DFT results

Cu3Ag2Ga8 in P2/m, #10 by r²SCAN => optical reflectivity R at 450 nm 75 %, optical reflectivity R at 550 nm 75 %, optical reflectivity R at 633 nm 76 %, optical reflectivity R at 650 nm 76 %
cubic gallium phosphide, based on the r2SCAN crystal structure by r2SCANh => calculated E_gap 2.32 eV; vs measured: band gap = 2.34 eV (zinc blende, 10 K)